Cs4TeO5 (I4, tetragonal), (110) surface by DFT (r2SCAN) → surface ionization potential 2.66 eV
HgSn2PbSe4 (Cmmm, orthorhombic) by DFT (r2SCAN) (remark: doubtful) → average DOS within approximately ±0.4 eV of the Fermi level 0.182 states/eV per atom
Ga8Mg3Sr3 (Immm, orthorhombic) by DFT (r2SCAN) → 11 component of the elastic stiffness tensor in Voigt notation 95.1 GPa, 12 component of the elastic stiffness tensor in Voigt notation 36.2 GPa, 13 component of the elastic stiffness tensor in Voigt notation 28.5 GPa, 22 component of the elastic stiffness tensor in Voigt notation 85.1 GPa, 23 component of the elastic stiffness tensor in Voigt notation 25.8 GPa, 33 component of the elastic stiffness tensor in Voigt notation 89.0 GPa
Al2Cu2Te3Se (C2, monoclinic), (110) surface, outermost layer Se, subsurface Al, from the bulk band edges by hybrid DFT (HSE06) → surface ionization potential 5.56 eV
PuNp2S6 (Immm, orthorhombic) by DFT (r2SCAN) → energy above hull (E_hull) 26 meV/atom, cohesive energy per atom 5.15 eV atom⁻¹, ρ_calc 7.38 g/cm3, formation energy with SOC -1.835 eV atom⁻¹
K2Sc2Bi2Se (I4/mmm) by r2SCAN+rVV10 → formation energy from the elements -1.03 eV atom⁻¹
V2MoZr3Si3 (Amm2, orthorhombic) by rSCAN → calculated Eg 0.00 eV
MgSr5 (R32, rhombohedral), (10-10) surface, thickness t = 8.1 Å by DFT (r2SCAN) (remark: doubtful: it includes the strain energy of another functional's geometry) → surface energy per unit area 0.36 J/m2
TaV3Te8 (R-3m) by r2SCAN+rVV10 → μ_Ta 0.11 μ_B, μ_V 1.74 μ_B
CoSr4SbO8 (Cmmm, orthorhombic), spin polarization neglected by DFT (r2SCAN) → bulk modulus 132 GPa
β-Si3N4, O_{N}-O_{N} by DFT (r2SCAN) (remark: the host may rearrange around O_N–O_N(-2); the host may rearrange around O_N(-1)) → complex binding energy for O_{N}^{-} + O_{N}^{-} ⇌ (O_{N}–O_{N})^{2-} (positive means attraction) 0.61 eV
SrLaGaO4 (I4mm), (100) surface, 5.8 Å film by SevenNet-l3i5 (machine-learned potential) → surface energy per unit area 1.04 J/m2
LaH6P3O6 (P-1, triclinic), (001) surface, outermost layer O, subsurface H2P and H by DFT (r2SCAN) → surface energy per unit area 0.29 J/m2
Ag3SF (P21/c, monoclinic) by DFT (r2SCAN) → Ag 4d electron count per atom (filled states) 9.8, normalized first moment of the occupied Ag 4d projected density of states about the VBM -3.48 eV, S 3p electron count per atom (filled states) 4.8, normalized first moment of the occupied S 3p projected density of states about the VBM -3.35 eV, F 2p electron count per atom (filled states) 5.7, normalized first moment of the occupied F 2p projected density of states about the VBM -3.71 eV
TlCuSe2 (I-42d) by r2SCAN0 → calculated Eg 0.65 eV
Zn16Sc2Ge (R3m, rhombohedral) by DFT (r2SCAN) → formation energy from the elements -0.19 eV atom⁻¹
amorphous Si26As21Se53 by DFT (r2SCAN) (remark: a learned potential made the glass) → ε(0) 7.073
CuAl (P21/m, monoclinic) by hybrid DFT (HSE06) → average volume per atom 13.7 Å^3/atom [measured: CuAl (C2/m): volume 14.03 Å³/atom (diffraction)]
Sr2Rh (I4/m), spin-orbit: if heavy by r2SCAN with the coupling to phonons → γ (r2SCAN, with SOC correction if any) 5.62 mJ/(mol K²)
SrHgRuO5 (P63/m) by DFT (r2SCAN) → magnitude of the spin contribution to the ruthenium magnetic moment in the presence of SOC 0.84 μ_B
GaTm3O6 (Cmc21, orthorhombic) by hybrid DFT (HSE06) (remark: 4f levels left out) → calculated Eg 5.34 eV
Mn4YBaP4 (P4/mmm, tetragonal), at p = 3 GPa by DFT (LDA) → net spin moment 0.14 μB/atom
KNpN2 (C2/m) by DFT (r2SCAN) → average Bader volume per K atom 19.7 Å³, average Bader volume per Np atom 17.6 Å³, average Bader volume per N atom 16.4 Å³
Rb2PbCl6(111) (Fm-3m)/ZrO2(101) (P42/nmc) stack by r2SCAN+rVV10 with HSE06 band edges → valence-band edge of Rb2PbCl6 above that of ZrO2 -0.750 eV, conduction-band edge of Rb2PbCl6 above that of ZrO2 -4.16 eV